r2SCAN run on wolframite-type MgWO4 (P2/c, monoclinic), under biaxial strain of -0.8% in the (001) plane finished: frequency of the lowest Γ-point optical mode (negative values denote imaginary frequencies) = 99.31 cm^-1, one-third of the trace of the high-frequency dielectric tensor = 4.128, n∞ (orientational average) = 2.032 [expt.: unstrained MgWO4 (P2/c): refractive index = 2.0478 (at 633 nm, middle principal value, prism coupler)]